Within GGA-PBEsol, RbTlPb₂Cl₆ in R3 is found to have a volume per atom of 33.3 Å3/atom.
FeIn₂Th₄RuAs₂O₁₀ in P4̄m2 was studied in r²SCANh, where its volume per atom equals 16.4 Å3/atom.
Within r²SCAN, AcHfN₂ in R3̄m is found to have a volume per atom of 15.2 Å3/atom.
Ca₃Zn₂As₄ in C2/m was studied in r²SCAN, where its volume per atom equals 22.2 Å3/atom.
Within r²SCAN, Ca₂YMg₃ in P4/mmm is found to have a volume per atom of 30.0 Å3/atom.
Experiment gives Cs2TiF6 (P-3m1) a volume of 18.59 Å³/atom (295 K, diffraction). Within r²SCAN, Cs₂TiF₆ (cesium hexafluorotitanate(IV)) in Fm3̄m is found to have a volume per atom of 20.5 Å3/atom.
Within r²SCAN, BiCr₄Se₈ in R3̄m is found to have a volume per atom of 24.0 Å3/atom.
MnFe₃Ga₄ in P4/mmm was studied in GGA-PBEsol, where its volume per atom equals 11.8 Å3/atom.
Within r²SCAN, Ca7SiN6 in Pbcn is found to have a volume per atom of 15.2 Å3/atom.
Within HSE06+D3, Sn4H6Cl10Ge4 in P-1 is found to have a volume per atom of 26.9 Å3/atom.
Within PET-OMAD-S (machine-learned potential), BaSr₃SeTe₃ in Amm2 is found to have a volume per atom of 35.8 Å3/atom.
Within PET-OMAD-S (machine-learned potential), Zn₈S₅Se₂Te in P3m1 (-0.75% biaxial strain in the (0001) plane) is found to have a volume per atom of 20.8 Å3/atom.
Within r²SCAN, KNa₁₁Al₄F₂₄ in R3 is found to have a volume per atom of 12.1 Å3/atom.
Ca₃NiMnO₆ in R3̄c (-3.6% biaxial strain in the (11-20) plane) was studied in MACE-MPA-0 (machine-learned potential) (remark: not the ground state), where its volume per atom equals 11.3 Å3/atom.
Within AM05, CaI₂ (calcium diiodide) in P3̄m1 (remark: it relaxed far from the starting structure) is found to have a volume per atom of 63.8 Å3/atom.
Within r²SCAN, AcPtAl₂Ge in I4mm is found to have a volume per atom of 21.0 Å3/atom.
Within r²SCAN, Ba₅PdAu₂N in Cmc2₁ is found to have a volume per atom of 33.9 Å3/atom.
Zr₈Zn₂GaPd in P422 was studied in GGA-PBEsol, where its volume per atom equals 19.5 Å3/atom.
NbMn₁₂ in I4̄m2 was studied in r²SCAN, where its volume per atom equals 14.7 Å3/atom.
Within r²SCAN+U, TiVSbO₆ in P4̄2₁m is found to have a volume per atom of 10.9 Å3/atom.
Within PBEsol+D3, SrMgAl₄ in P6/mmm is found to have a volume per atom of 21.6 Å3/atom.
Within r²SCAN, Sr₂LaSi₆ in P6/mmm is found to have a volume per atom of 22.4 Å3/atom.
Na3TmBi2Se6 in C2/m was studied in r²SCAN+rVV10, where its volume per atom equals 25.7 Å3/atom.
As measured, unstrained CsPbCO3F (P-6m2) has a volume of 18.35 Å³/atom (293 K, diffraction). Within GGA-PBEsol, CsPbCO3F in P-6m2 (+1% biaxial strain in the (0001) plane) is found to have a volume per atom of 18.0 Å3/atom.
Ag2MnSnS4 in I-4 was studied in r²SCAN, where its volume per atom equals 23.6 Å3/atom.
Within r²SCANh, CsZr₂Ti₃NbO₁₃ in P1̄ is found to have a volume per atom of 17.3 Å3/atom.
Within mBEEF, Hg₂ZnTe₃ in Imm2 is found to have a volume per atom of 32.7 Å3/atom.
Within GGA-PBEsol, PbCd₂Te₃ in C2/c is found to have a volume per atom of 28.7 Å3/atom.
Within PET-OMAD-S (machine-learned potential), HfTiZnN in P2/c (2 + 2 superlattice) is found to have a volume per atom of 13.8 Å3/atom.
Within r²SCAN+rVV10, ZnS₂O₆F₂ in P3̄ is found to have a volume per atom of 12.8 Å3/atom.
Ti₅Zn₂Sn in I4/mmm was studied in r²SCAN, where its volume per atom equals 16.8 Å3/atom.
In the lab, PbZrO3 (Pbam) shows a volume of 14.27 Å³/atom (100 K, diffraction). PbZrO₃ (lead(II) zirconate) in R3̄c was studied in r²SCAN, where its volume per atom equals 14.2 Å3/atom.